Calculated properties

When tetragonal CsLiHgCl₄ in I-4 is calculated with a learned potential, harmonic, at constant volume, on a structure that the potential relaxed and DFT didn't, the lattice specific heat C_v at 298 K (harmonic phonons, ML potential) is 164.5 J/(mol K).

We ran PBEsol, harmonic, at constant volume on hexagonal BaCo₂Al₉ in P6/mmm (element: Al) and found that its harmonic lattice specific heat at 298 K computed with the PBEsol functional is 264 J/(mol K).

When tetragonal CaLaTc₄Si₄ in P4/mmm is calculated with r2SCAN, quasi-harmonic to first order, at constant pressure, with the electrons' part, if any, the r2SCAN isobaric heat capacity at room temperature is 230 J/(mol K).

When hexagonal YPdP in P6₃/mmc is calculated with PBEsol, quasi-harmonic to first order, at constant pressure, with the electrons' part, if any, the molar heat capacity C_p at room temperature using the PBEsol functional is 71.4 J/(mol K).

When tetragonal La₇Sn₂Sb₅ in I4/mmm is calculated with PBEsol, quasi-harmonic to first order, at constant pressure, with the electrons' part, if any, the molar heat capacity C_p at room temperature using the PBEsol functional is 351 J/(mol K).

When B1 hafnium nitride (HfN) (pressure: 6 GPa) is calculated with PBEsol, the coefficient of linear expansion at room temperature averaged over the three principal axes is 5.427 ×10⁻⁶ K⁻¹, the average Grüneisen parameter at room temperature is 1.779, the C_p at room temperature is 39.40 J/(mol K) and the standard entropy at 298.15 K is 42.82 J/(mol K). As measured, HfN (Fm-3m) at ambient pressure has a heat capacity of 40.4 J/(mol K) and a standard entropy of 45.66 J/(mol K) (298 K). As measured, HfN (fcc, Fm-3m) at ambient pressure has a linear thermal expansion coefficient of 6.9 10⁻⁶/K.

When layered lithium cobalt oxide (LiCoO2) in R-3m is calculated with PET-OMAD-S (machine-learned potential), the min. optical phonon freq. at Γ (imag. as negative) is 245.7 cm^-1, the coefficient of linear expansion at room temperature averaged over the three principal axes is 12.61 ×10⁻⁶ K⁻¹, the linear thermal expansivity normal to the c-axis at room temperature is 9.436 ×10⁻⁶ K⁻¹, the c-axis coefficient of thermal expansion (CTE) at room temperature is 18.96 ×10⁻⁶ K⁻¹, the average Grüneisen parameter at room temperature is 1.494 and the C_p at room temperature is 73.44 J/(mol K). Measurements on it find a linear thermal expansion coefficient of 13 10⁻⁶/K (polycrystal, 95% dense, 323 to 673 K, dilatometry) and a heat capacity of 71.56 J/(mol K) (298.15 K, adiabatic calorimetry).

We ran PBEsol, harmonic, at constant volume on tetragonal PrAuSb₂ in P4/nmm and found that its harmonic lattice specific heat at 298 K computed with the PBEsol functional is 97.6 J/(mol K).